DFT results

| formula | space group | case | method | cell volume per atom [Å^3/atom] | measured |
|---|---|---|---|---|---|
| Ga3CuMg3 | C2/m | - | r2SCAN meta-GGA | 18.2 | - |
| TmEr3K4Te8 | R-3m | - | r²SCAN+rVV10 | 34.2 | - |
| BiMg2N | R-3m | - | r2SCAN meta-GGA | 17.6 | - |
| MgAl2SnP4 | Pc | - | r2SCAN meta-GGA | 22.6 | - |
| AlYGeO5 | Pbam | - | r2SCAN meta-GGA | 10.6 | - |
| WZnGa2 | I-4m2 | - | DFT (PBEsol) | 14.5 | - |
| SnBiSbO6 | P312 | - | r2SCAN meta-GGA | 13.7 | - |
| alpha-CO | P213 | - | rev-vdW-DF2 | 21.1 | - |
| BiMg2I | I-42d | - | r2SCAN meta-GGA | 37.4 | - |
| ZnHg3Se2Te2 | R3m | - | PBEsol0 | 29.5 | - |
| In2Zn2CdO6 | R3m | biaxially strained by +1.5% in the (11-20) plane | SevenNet-0 (machine-learned potential) | 14.2 | - |
| LuBO3 | P63/m | - | PBE0 | 12.0 | LuBO3 (R-3c): volume 11.31 Å³/atom (diffraction) |
| Ga4SeS5 | Cm | - | vdW-DF3-opt1 | 20.4 | - |
| Ag2BaSiS4 | I222 | - | r2SCAN meta-GGA | 23.2 | - |
| Ga5RuHf | P4/mmm | - | r2SCAN meta-GGA | 16.7 | - |
| RhAs11S12Br12 | P1 | - | HSE06+D3 | 23.6 | - |
| HgP2 | P-3m1 | - | r²SCAN+D4 | 23.1 | - |
| Zn4Au5Ag | C2/m | - | r2SCAN meta-GGA | 16.0 | - |
| Mo3W4 | C2/m | - | PET-OMAD-S (machine-learned potential) | 15.6 | - |
| SnMnF4 | I41md | - | r²SCAN+U | 15.9 | - |
| FrHCl6 | C2/m | - | r²SCAN+rVV10 | 28.1 | - |
| UPbNa2S4 | P2/m | - | r2SCAN meta-GGA | 24.4 | - |
| Mg2SiO4 | Cmc21 | 5 GPa | MACE-MPA-0 (machine-learned potential) | 8.8 | Mg2SiO4 (Pnma) at ambient pressure: volume 10.37 Å³/atom (diffraction) |
| CoMn7 | Im-3m | - | r2SCAN meta-GGA | 14.0 | - |
| Na2SbInTe4 | P2/m | - | DFT (PBEsol) | 30.2 | - |
| HfTa5C5 | C2/m | - | r2SCAN meta-GGA | 12.1 | - |
| MgS | P63mc | initial symmetry P63mc | r2SCAN meta-GGA | 22.7 | MgS (Fm-3m): volume 17.61 Å³/atom (diffraction) |
| Ga2MoTi2 | C2/m | - | r2SCAN meta-GGA | 15.6 | - |
| TaTi3Co12 | Immm | at 1.5 GPa | DFT (PBEsol) | 11.4 | - |
| Rh3LaP | P4mm | - | r2SCAN meta-GGA | 17.3 | - |
| Mn2K3O8 | R-3m | - | r²SCAN+U | 15.4 | - |
| Ba6Si | P21/m | - | r2SCAN meta-GGA | 55.2 | - |